Simulation summary

| Crystal | Symmetry | Case | Theory | Remark | Result | experiment |
|---|---|---|---|---|---|---|
| trigonal ordered Sc0.5Al0.5N | P3m1, no. 156 | +1.2% (0001) biaxial strain | PET-OMAD-S (machine-learned potential) | - | κl,avg (300 K) 64.09 W/(m K); κ_lat ⊥ c at room temperature 65.77 W/(m K); c-axis κ_lat at room temperature 60.73 W/(m K); average lattice thermal conductivity of the isotopically pure crystal at room temperature 64.12 W/(m K) | - |
| tetragonal ordered ZnSe0.5Te0.5 | P-4m2, no. 115 | uniaxial strain ε = +1% along [001] | PET-MAD-S 1.6 (machine-learned potential) | - | κl,avg (300 K) 15.23 W/(m K); κ_lat ⊥ c at room temperature 15.22 W/(m K); c-axis κ_lat at room temperature 15.23 W/(m K); average lattice thermal conductivity of the isotopically pure crystal at room temperature 15.93 W/(m K) | - |
| tetragonal potassium aluminum hydride | P4/nbm, no. 125 | - | HSE06 | - | ΔEf -0.22 eV/atom | KAlH4 (Pnma): formation enthalpy -183.7 kJ/mol (single crystal, 298 K) |
| tetragonal Si2GeC | P-4m2, no. 115 | - | PBEsol | - | N(E) within ~0.4 eV of EF 0.201 states/eV per atom | - |
| cubic VTcF6 (vanadium technetium fluoride) | Fm-3m, no. 225 | - | r2SCAN+U | - | calculated smallest direct gap 0.93 eV | - |
| bulk Janus 2H-MoSSe | - | -1% (0001) biaxial strain | PET-MAD-S 1.6+D3(BJ) (machine-learned potential) | - | energy relative to the unstrained structure 2.846 meV/atom; average of the two in-plane principal stresses (tension taken as positive) -2.478 GPa | - |
| orthorhombic ScWCo2B2 (scandium tungsten cobalt boride) | Pmn2_1, no. 31 | - | r2SCAN | - | ΔEf -0.35 eV/atom | - |
| MgTe | Fm-3m | - | PBE | - | total (electronic + ionic) dielectric constant 26.0 | MgTe (β, wurtzite, P63mc): static permittivity 6.1 |
| CdTaS2 | P63/mmc | - | PBEsol | - | mean atomic volume 19.8 A^3/atom | - |
| wurtzite ZnO | P63mc | +2.25% uniaxial strain along [0001] | MACE-MPA-0 (machine-learned potential) | - | lowest optical phonon frequency at Γ (imaginary shown as negative) 92.95 cm-1 | - |
| tetragonal SrAg2Si2 (strontium silver silicide) | I4/mmm, no. 139 | - | PET-OMAD-S (machine-learned potential) | without LO-TO splitting | ω_max(Γ) 410 cm-1 | - |
| hexagonal cadmium hydroxybromide | P6_3mc, no. 186 | - | DD-r2SCANH with spin-orbit coupling | - | calculated Eg 3.82 eV | - |
| tetragonal Li-Bi compound LiBi2 | P4/mmm, no. 123 | - | r2SCAN | - | ΔEf -0.19 eV/atom | - |
| tetragonal LiMnAs (lithium manganese arsenide) | P4/nmm, no. 129 | (100) facet, film thickness 3.8 Å | r2SCAN | not the ground state | calculated Eg 0.00 eV | - |
| SrCu2S2 | I4/mmm | - | PBE0 | - | calculated widest band gap in the vicinity of the Fermi level 2.712 eV; calculated occupied-unoccupied gap 2.712 eV | - |
| tetragonal MnRhAs (manganese rhodium arsenide) | P4/nmm, no. 129 | - | r2SCAN | - | net spin moment 0.00 Bohr magnetons per atom | - |
| rhombohedral zinc cyanamide | R3m, no. 160 | - | a calculation of effective masses (r2SCAN on HSE06's structure, without spin-orbit coupling) | - | hole effective mass in the lightest direction 1.26 mₑ; hole effective mass in the heaviest direction 1.30 mₑ; splitting between the top two valence bands at the VBM 0.00 eV; minimum vertical separation between the two lowest conduction bands near the CBM (r2SCAN) 4.45 eV; smallest separation ΔE_min to the next band for near-edge hole states 0.00 eV | - |
| tetragonal W2Cl7 (tungsten chloride) | P4_2/mmc, no. 131 | - | r2SCAN+U+rVV10 | - | calculated smallest direct gap 1.34 eV | - |
| orthorhombic KBiHf2O6 (potassium bismuth hafnium oxide) | Pmn2_1, no. 31 | - | PBE | - | ΔEf -2.62 eV/atom | - |
| trigonal BeZnS2 (beryllium zinc sulfide) | P3m1, no. 156 | uniaxial strain ε = -2% along [0001] | PBEsol | - | a-axis lattice constant 3.611 angstrom; lattice parameter c 5.836 angstrom; crystal density 3.490 g/cm³; mean nearest-neighbour distance 2.143 angstrom; shortest bond length from Zn to its first coordination sphere 2.262 angstrom; first-shell Zn bond distance (max.) 2.279 angstrom | - |
| delta-TiCu | P4/mmm | - | PBE | - | N(E) within ~0.2 eV of EF 1.331 states/eV per atom; average Fermi velocity 3.647 10⁵ m/s | - |
| trigonal SrPb2Cl6 (strontium lead chloride) | P3, no. 143 | - | r2SCAN+rVV10 | - | net spin moment 0.00 Bohr magnetons per atom | - |
| orthorhombic Co-Ni-In compound CoNi14In7 | Amm2, no. 38 | double counting: fixed, kelvin: 300 | PBEsol+DMFT at 300 K with a fixed double counting, paramagnetic | - | DMFT-calculated electronic gap of the paramagnet 0.0 eV; m*/m_band (DMFT) 2.1; electronic specific heat coefficient γ per formula unit from dynamical mean-field theory 100.2 mJ/(mol K²); maximum persistent local moment μ_loc (one Cartesian component, paramagnetic DMFT) 0.9 Bohr magnetons; maximum root-mean-square z component of the instantaneous local moment in DMFT 1.62 Bohr magnetons | - |
| baddeleyite-type tantalum oxynitride | - | - | r2SCAN+rVV10 | - | mean atomic volume 10.6 A^3/atom | volume 10.66 Å³/atom (diffraction) |
| PbO2 | Fm-3m | (111) surface | r2SCAN+rVV10 | - | workfunction 7.19 eV | - |
| tetragonal Nb-Al compound NbAl | I4_1/amd, no. 141 | - | WC | - | N(E) within ~0.2 eV of EF 0.544 states/eV per atom; average Fermi velocity 4.336 10⁵ m/s | - |
| hexagonal Hf-Co-Bi compound Hf6CoBi2 | P-62m, no. 189 | - | PBEsol with the coupling to phonons | - | Sommerfeld coefficient 17.72 mJ/(mol K²) | - |
| cubic titanium | Fm-3m, no. 225 | - | PBEsol | - | λ 1.192; mean free path of electrons at room temperature 1.627 nm | Ti (hcp, P63/mmc): electron–phonon coupling constant 0.38 |
| TiMo3 | P4/mmm | - | PET-MAD-S 1.6 (machine-learned potential) | - | lowest optical phonon frequency at Γ (imaginary shown as negative) 145.2 cm-1 | - |
| rhombohedral silver antimony sulfide | R-3, no. 148 | - | PBE | doubtful: it includes the strain energy of another functional's geometry | ΔEf -0.12 eV/atom | AgSbS2 (phase not stated): formation enthalpy -103 kJ/mol (298 K, EMF) |
| cubic potassium calcium fluoride | - | - | r2SCAN | - | crystal density 2.63 g/cm³; energy relative to competing phases 30 meV/atom; E_coh per atom 4.80 eV/atom | KCaF3 (Pnma): density 2.67 g/cm³ (single crystal, laser host, lightly Yb-doped) |
| β-tin silicon | I4_1/amd, no. 141 | - | LDA | - | N(E) within ~0.2 eV of EF 0.352 states/eV per atom; average Fermi velocity 12.68 10⁵ m/s; E − E_lonsdaleite 204.3 meV/atom | - |